Calculations on orthorhombic Dy2Pt7In16 (#65) with r²SCAN yield an occupation n_5d per Dy atom of 2.1, an occupied Dy 5d band center relative to the Fermi level of -2.58 eV, an occupation n_5d per Pt atom of 9.0, an occupied Pt 5d band center relative to the Fermi level of -3.56 eV, an occupation n_5s per In atom of 1.1 and an occupied In 5s band center relative to the Fermi level of -5.98 eV.
Calculations on rhombohedral CH6F6N3As (#166) (at 4.5 gigapascals) with HSE06+D3(BJ) yield a cell volume per atom of 8.3 A^3/atom.
With r²SCAN, we obtain for monoclinic Pd5Bi4 (#12) a shear modulus of 21.4 GPa, a Young's modulus of elasticity of 60.1 GPa, a Poisson ratio of 0.41, a density ρ of 12.1 g/cc, a bulk modulus (K) of 107 GPa and a universal anisotropy of 1.4.
With GGA-PBEsol, we obtain for orthorhombic Nb2Co2GeTi (#26) a calculated energy gap of 0.00 eV.
Calculations on LiCu3Si (Cmcm) with r²SCAN yield a compression modulus of 125 GPa.
Calculations on rhombohedral Mg3Rh2Cd3 (#160) with r²SCAN yield a compression modulus of 94 GPa.
Calculations on carbon dioxide-I with HSE06+D3 yield a density ρ of 1.593 g/cc, an average nearest-neighbor distance ⟨dNN⟩ of 1.162 angstrom, an a of 5.683 angstrom and a d_min(C–any atom) of 1.162 angstrom. Experimentally, it has a density of 1.56 g/cm³ (solid, solid) and a = 5.56 Å (cubic, molecular centres on fcc lattice).
Calculations on tetragonal K4ZnMnV4O14 (#81) with r2SCAN+U (remark: the magnetic order is undecided) yield a maximum on-site magnetic moment of 4.01 Bohr magnetons, a net magnetization of 0.14 T and a FM stabilisation energy against the most favourable competing order of 0.0 meV per magnetic atom.
Calculations on rhombohedral niobium indium carbide (#166) with LDA yield an enthalpy of formation of -0.47 eV atom⁻¹.
Calculations on Li2W2O7 (P-1) with r²SCAN (remark: without LO-TO splitting) yield a top zone-centre optical mode of 981 1/cm. Measurements on Li2W2O7 (P-1) find a highest zone-centre phonon of 966 cm⁻¹ (powder, Raman spectroscopy).
Calculations on holes in tetragonal YBi2O4Cl (#123) with r2SCAN + spin-orbit coupling yield a Seebeck coefficient at 600 K and a carrier concentration of 1e+18 cm⁻³ of 687 uV/K, a Seebeck coefficient at 600 K and a carrier concentration of 1e+19 cm⁻³ of 489 uV/K, a Seebeck coefficient at 600 K and a carrier concentration of 1e+20 cm⁻³ of 296 uV/K and a Seebeck coefficient at 600 K and a carrier concentration of 1e+21 cm⁻³ of 138 uV/K.
Calculations on tetragonal In8Al (#139) with r²SCAN (remark: without LO-TO splitting) yield a top zone-centre optical mode of 137 1/cm.